First ionization energy
- indium: 5.79 eV
- tin: 7.34 eV
- antimony: 8.61 eV
- tellurium: 9.01 eV
- iodine: 10.45 eV
- xenon: 12.13 eV
- cesium: 3.89 eV
- barium: 5.21 eV
- lanthanum: 5.58 eV
- cerium: 5.54 eV